Simulation summary

Crystal; Symmetry; System; measured; Functional; Remark; Result
RbBaFe4P4; P4/mmm; double counting: fixed, kelvin: 600; -; PBEsol+DMFT at 600 K with a fixed double counting; -; magnetic-ion PDOS normalized to the total DOS at the poorer DMFT gap edge (0 when the gap is absent or determined by a wide band) 0.0 %
RbAc2CuSeS3; No. 63; -; -; PBEsol; -; formation enthalpy -1.64 eV atom⁻¹
cubic NaTaO3; No. 221; -; NaTaO3 (perovskite, Pnma): band gap = 4.0 eV (powder, solid-state synthesis at 850 °C); HSE06; -; calculated direct band gap 4.57 eV
MnCu4Sb2; No. 166; -; -; r2SCAN+rVV10; -; formation enthalpy 0.06 eV atom⁻¹
H4S3Br2; C2; -; -; rev-vdW-DF2; -; "ρ_calc 2.40 g cm⁻³; E_hull (compound itself excluded from the hull) 92 meV per atom"
Rb2TlPb3F9; No. 158; -; -; r2SCAN; -; mean atomic volume 20.2 Å³ per atom
KLaTi2O6; No. 121; -; -; r2SCAN; doubtful; hole eff. mass (directional harmonic avg.) 1.270 m₀
rhombohedral double perovskite La2NiMnO6; -; -; La2NiMnO6 (cation-ordered double perovskite, P21/c): saturation moment per atom = 0.45 μB (powder, 5 K, magnetometry); r2SCAN+U; -; total magnetic moment per atom 0.50 μB per atom
fcc Ca; No. 225; -; volume = 43.93 Å³/atom (298 K, diffraction); PBEsol; -; mean atomic volume 40.6 Å³ per atom
PdGeS3; C2/m; -; -; r2SCAN+rVV10; -; mean atomic volume 21.4 Å³ per atom
Si2GeSn; No. 115; ε_biax = -1% in the (001) plane; -; GFN1-xTB (tight binding); -; "ΔE vs. the undeformed cell 1.490 meV per atom; mean in-plane stress (negative in compression) -0.966 GPa"
half-Heusler HfPtGe; No. 216; -; -; PBEsol; doubtful; static dielectric constant 20.3
rock-salt CuBr; -; -; CuBr (sphalerite, F-43m): formation enthalpy = -25.1 kcal/mol (298 K); r2SCAN+D4; -; formation enthalpy -0.17 eV atom⁻¹
In2S3; No. 166; two-dimensional crystal, N = 2 layers; -; LDA; -; energy of cleavage 0.18 J/m^2
Hf6CN3; No. 6; +1.5% biaxial strain parallel to (100), zero out-of-plane strain; -; LAK; -; calculated Eg 0.00 eV
α-alane (AlH3); -; ε_biax = -1% in the (10-10) plane; unstrained AlH3 (R-3c): optical gap = 3.72 eV (powder, UV-vis diffuse reflectance absorption edge); PBE0; -; calculated Eg 4.54 eV